crystal, symmetry, case, lab value, method, remark, result
monoclinic tricalcium uranate, P2_1/c, temperature: 300, -, Boltzmann equation in r2SCAN, -, mean relative spectral width of the phonon modes at 300 K from Boltzmann transport theory at the r²SCAN level 8.17 %
orthorhombic Sn-Pd-In compound SnPd4In, Cmmm, -, -, r2SCAN+rVV10, -, atomic volume 16 Å^3/atom
cubic magnesium indium sulfide, Fd-3m, electrons in the conduction band, -, r2SCAN + spin-orbit coupling, -, Seebeck coefficient at 900 K and a carrier concentration of 1e+18 cm⁻³ -616 μV/K; Seebeck coefficient at 900 K and a carrier concentration of 1e+19 cm⁻³ -419 μV/K; Seebeck coefficient at 900 K and a carrier concentration of 1e+20 cm⁻³ -227 μV/K; Seebeck coefficient at 900 K and a carrier concentration of 1e+21 cm⁻³ -81 μV/K
monoclinic Ba-Ga-Sn compound Ba2GaSn, P2_1/m, -, -, r2SCAN, -, atomic volume 38 Å^3/atom
(100)-oriented monoclinic Al6P5Sb surface, C2, 17.7 Å thin film, -, HISS, -, computed bandgap energy 1.7 eV
NbCoGa, P-62m, -, -, r2SCAN, -, d ln M/d ln V 1.17; bulk modulus under hydrostatic loading 191 GPa
triclinic C10H12AgF3N2O2, P-1, -, -, r2SCAN+rVV10, -, E_hull 264 meV atom⁻¹; cohesive energy 4.65 eV/atom; crystal density 2.13 g/cm³
red bronze KMo3O9, -, -, volume 13.59 Å³/atom (diffraction), BLYP, it relaxed far from the starting structure, atomic volume 16 Å^3/atom
double perovskite Y2NiRuO6, -, at a temperature of 300 K, -, r2SCAN+U, -, cutoff frequency for 50% of the phonon heat transport 64 1/cm; cutoff frequency for 90% of the phonon heat transport 204 1/cm
hexagonal Sc-Pd-In compound Sc8PdIn3, P6_3mc, -, -, r2SCAN, -, average Bader charge of Sc 1.32 e; average Bader charge of Pd -3.19 e; average Bader charge of In -2.44 e
CoPt2O6, P-31m, -, -, r2SCAN+U, -, Co 3d PDOS per atom integrated over occupied states 7.1; EF-referenced center of mass of the occupied Co 3d partial DOS -3.25 eV; Pt 5d PDOS per atom integrated over occupied states 7.4; EF-referenced center of mass of the occupied Pt 5d partial DOS -4.36 eV; O 2p PDOS per atom integrated over occupied states 4.8; EF-referenced center of mass of the occupied O 2p partial DOS -3.93 eV
trigonal zirconium gallium carbide (Zr10Ga6C), P-31m, -, -, r2SCAN, -, worst-axis ρ0λ 43.1 ×10⁻¹⁶ Ω m²
NbPdSi, Pnma, "+2% uniaxial strain along [100], other dimensions held", -, PBEsol+DMFT, -, highest long-lived on-site d-electron moment in the paramagnetic (PM) phase 0.129 Bohr magnetons; maximum equal-time d-shell moment 1.743 Bohr magnetons; effective mass enhancement 1.102
La6WO12, R-3, W vacancy, -, r2SCAN with HSE06 band edges, -, charge-state transition level (+3/+4) under the CBM 4.56 eV; charge-state transition level (+2/+3) referenced to the VBM 0.93 eV; charge-state transition level (+2/+3) under the CBM 3.64 eV; charge-state transition level (−1/+2) referenced to the VBM 1.52 eV; charge-state transition level (−1/+2) under the CBM 3.05 eV
orthorhombic Mg-Ni-Pt compound MgNiPt2, Cmmm, -, -, r2SCAN + spin-orbit coupling, -, net spin magnetization 0.23 T
Zr4ZnIn, C2/m, -, -, r2SCAN, -, dip position in the reflection spectrum 560 nm; reflectivity at the bottom of the spectral dip 49 %
P-43m Cu3TaS4(100) on Fm-3m LuN(100), -, -, -, r2SCAN+rVV10, -, d_min (film–substrate) 1.86 Å
rhombohedral HfWCSi, R3m, -, -, SevenNet-l3i5 (machine-learned potential), without LO-TO splitting, highest Γ-point phonon frequency 562 1/cm
cubic perovskite SrFeO3, Pm-3m, +2% biaxial strain in the (111) plane, "unstrained SrFeO3 (cubic perovskite, Pm-3m): ordered moment 2.96 μB (single crystal, for Fe, 2 K, single-crystal neutron diffraction)", PBEsol, -, density of states within about 0.2 eV of the Fermi energy 0.228 states/eV per atom; spin polarisation in the vicinity of the Fermi level -28.36 %; largest atomic spin magnetic moment 2.805 Bohr magnetons; strain energy Es 9.090 meV atom⁻¹; average in-plane stress (σxx + σyy)/2 (tensile > 0) 6.777 GPa
Ba3Au, -, "(11-20) film, about 14 Å thick", -, HSE06, -, density of states within about 0.2 eV of the Fermi energy 1.055 states/eV per atom
rhombohedral lutetium tungsten oxide (Lu6WO12), R-3, -, -, r2SCAN, -, band gap pressure coefficient -22.0 meV/GPa; computed bandgap volume deformation potential αV 3.65 eV; computed volume deformation potential of the minimum direct band gap 3.52 eV; bulk modulus under hydrostatic loading 166 GPa
orthorhombic Sc-Fe-In compound ScFe2In, Pmma, -, -, r2SCAN, -, d ln M/d ln V 0.75; bulk modulus under hydrostatic loading 94.6 GPa
tetragonal Au-Zn-Pb compound AuZn2Pb, P4/mmm, constrained to the AuZn2Ga lattice, -, SCAN, -, density of states within about 0.2 eV of the Fermi energy 0.273 states/eV per atom; average band velocity magnitude at EF 11.11 10⁵ m/s
FeSi-type RuGe, -, "biaxial ε∥ = +2.25%, (111) plane", "unstrained RuGe (B20 cubic, P213): band gap 0.15 eV (ceramic, electrical resistivity)", LDA (VWN), doubtful: the gap is so narrow that the bands may be crossed or inverted, computed bandgap energy 0.1 eV
tetragonal ZrNbGe2Sb2, P4mm, "biaxial ε∥ = -1%, (001) plane", -, HSE06, -, lowest zone-center optical phonon frequency (negative if imaginary) 107.1 1/cm
Bi3As5Te6, Pm, -, -, PBEsol, -, crystal density 7.409 g/cm³; average nearest-neighbor distance ⟨dNN⟩ 2.836 Å; a-axis lattice constant 7.184 Å; b lattice parameter 4.159 Å; cell length c 13.47 Å; cell angle beta (conventional cell) 100.3 deg
orthorhombic Ti-Co-Ni-Pt compound TiCoNiPt, Pmmm, -, -, r2SCAN, -, electric field gradient Vzz at Ti 1.15 ×10²¹ V/m²; Ti quadrupolar coupling constant CQ (absolute value) 6.85 MHz; highest Ti NQR frequency 1.47 MHz; electric field gradient Vzz at Co 2.89 ×10²¹ V/m²; Co-site field-gradient asymmetry parameter 0.63
SrN2O6 (100)/ZrGeO4 (001) interface, -, -, -, r2SCAN+rVV10 with HSE06 band edges, -, valence band step from ZrGeO4 to SrN2O6 -0.40 eV; conduction band step from ZrGeO4 to SrN2O6 -0.44 eV
Tb2Co(SO4)2(TeO3)2, P-1, at 300 K, -, r2SCAN+U, -, 100 × F_cubic/F_harmonic at classical thermal displacements 14
cubic Rb2LiCmCl6, Fm-3m, -, -, r2SCAN+rVV10, -, occupied Cl 3p band center relative to the valence band maximum -1.62 eV
orthorhombic CsTaB2O6, Pmn2_1, "vacancy on the oxygen sublattice, at (0, 0.04, 0.38) on Wyckoff site 2a, growth optimized to form this defect", -, r2SCAN with HSE06 band edges, further charges may be stable, formation energy for EF in the middle of the band gap -1.21 eV
hexagonal La-Mg-Bi compound La3MgBi5, P6_3/mcm, -, -, r2SCAN+rVV10, without LO-TO splitting, highest Γ-point phonon frequency 233 1/cm